Computed values

When Sn2K2S5 (C2/c, no. 15) is calculated with r²SCAN+rVV10 (remark: without LO-TO splitting), the top optical phonon is 360 cm-1.
We ran vdW-DF3-opt2 on SnC2N4 (Pn-3m, no. 224) (remark: without LO-TO splitting) and found that its top optical phonon is 2385 cm-1.
We ran PET-OMAD-S (machine-learned potential) on HfNH (F-43m) (remark: without LO-TO splitting) and found that its top optical phonon is 1197 cm-1.
When sodalite-type Al3Li4Si3O12Cl is calculated with r2SCAN meta-GGA (remark: without LO-TO splitting), the top optical phonon is 1041 cm-1.
When C12H14Ru (P212121, no. 19) is calculated with HSE06+D3(BJ) (remark: without LO-TO splitting), the top optical phonon is 3234 cm-1.
When CaSb2F12 (P-1, no. 2) is calculated with r²SCAN+rVV10 (remark: without LO-TO splitting), the top optical phonon is 701 cm-1.
We ran DFT (PBEsol) on PdNi2AgSn2 (Cmmm) (remark: without LO-TO splitting) and found that its top optical phonon is 249 cm-1.
When Al3CuNi2 (Cmmm, no. 65) is calculated with r2SCAN meta-GGA (remark: without LO-TO splitting), the top optical phonon is 350 cm-1.
Experimentally, BN (F-43m) has a highest zone-centre phonon of 1055 cm⁻¹ (zinc blende, UV Raman). We ran r2SCAN meta-GGA on zinc-blende BN (remark: without LO-TO splitting) and found that its top optical phonon is 1043 cm-1.
We ran DFT (PBEsol) on ZnHgCd2Se4 (Amm2, no. 38) (remark: without LO-TO splitting) and found that its top optical phonon is 194 cm-1.
We ran r2SCAN meta-GGA on IrMgSr2O6 (Fm-3m, no. 225) (remark: has imaginary modes; without LO-TO splitting) and found that its top optical phonon is 811 cm-1.
We ran PET-MAD-S 1.6 (machine-learned potential) on KFrBr2 (R-3m, no. 166) (remark: without LO-TO splitting) and found that its top optical phonon is 107 cm-1.
When Sr3Al2N4 (Pnna) is calculated with r2SCAN meta-GGA (remark: without LO-TO splitting), the top optical phonon is 729 cm-1.
When AgSrSCl (P4/nmm, no. 129) (under uniaxial strain of +2.4% in the [001] direction, other dimensions fixed) is calculated with r²SCAN+D3(BJ)-ATM (remark: without LO-TO splitting), the top optical phonon is 275 cm-1.
We ran SevenNet-0 (machine-learned potential) on AuIrRh2Mg4 (R-3m, no. 166) (remark: without LO-TO splitting) and found that its top optical phonon is 285 cm-1.
When MoCaO4 (I41/a) is measured, the highest zone-centre phonon is 877 cm⁻¹ (Raman spectroscopy). When MoCaO4 (C2/m, no. 12) is calculated with r2SCAN meta-GGA (remark: has imaginary modes; without LO-TO splitting), the top optical phonon is 969 cm-1.
When AlPt2 (Cmc21, no. 36) (in the unit cell of Ni2Al) is calculated with MACE-MPA-0 (machine-learned potential) (remark: without LO-TO splitting), the top optical phonon is 525 cm-1.
When Sn2Pb5Se7 (Immm, no. 71) (Immm-type order, 43% pairs of dissimilar atoms) is calculated with GFN1-xTB (tight binding) (remark: without LO-TO splitting), the top optical phonon is 198 cm-1.
When Na2S2O6·2H2O (Pnma) is calculated with r2SCAN meta-GGA (remark: without LO-TO splitting), the top optical phonon is 3691 cm-1.
When SnZn2SiN4 (I-4, no. 82) (-1% (001) biaxial strain) is calculated with r²SCAN+D3(BJ) (remark: without LO-TO splitting), the top optical phonon is 815 cm-1.
When Ga5Sb3N6As2 (P3m1) (on the lattice of Ga5Al3N6As2) is calculated with DFT (PBEsol) (remark: without LO-TO splitting), the top optical phonon is 802 cm-1.
When ZnSiO3 (R3c, no. 161) is calculated with r²SCAN+D3(BJ)-ATM (remark: without LO-TO splitting), the top optical phonon is 849 cm-1.
We ran rVV10 on C8H7BrSe2 (P-1) (remark: without LO-TO splitting) and found that its top optical phonon is 3146 cm-1.
We ran DFT (PBEsol) on Ba3In2WO9 (P-3m1) (remark: without LO-TO splitting) and found that its top optical phonon is 820 cm-1.